Calculated properties

WC run on Al7Co2Nb2Ta in Cm, +1.5% uniaxial deformation along [010] finished: computed energy band gap = 0.0 eV
HSE run on BaCd2O2S2Sr in P3m1 finished: computed energy band gap = 3.0 eV
HSE run on Br6GaK2Sb in R3 finished: computed energy band gap = 1.4 eV
r²SCAN run on BiO4Ta in P-1 finished: computed energy band gap = 3.4 eV [lab value: band gap 3.06 eV (powder, UV-vis diffuse reflectance)]
HSE run on BaO8SeV2 in Pnma finished: computed energy band gap = 3.2 eV [lab value: band gap 2.13 eV (powder, UV-vis diffuse reflectance)]
HSE06+D3(BJ) run on C18H8N4Te2 in C2/m, +2% biaxial strain in the (001) plane, other dimensions held finished: computed energy band gap = 0.0 eV
HSE run on Cu2MoO5 in C2/m finished: computed energy band gap = 3.2 eV
MGGAC run on c-BP finished: computed energy band gap = 1.8 eV [lab value: band gap 2.1 eV (indirect)]
HSE run on B2Hg3O6 in R-3c finished: computed energy band gap = 3.9 eV
GGA-PBEsol run on In2TaTi3 in P4/mmm finished: computed energy band gap = 0.0 eV
HSE run on CsF6Pd2 in Fd-3m finished: computed energy band gap = 0.0 eV
HSE run on Br2Cl2Fr2Pb in I4/mmm finished: computed energy band gap = 3.2 eV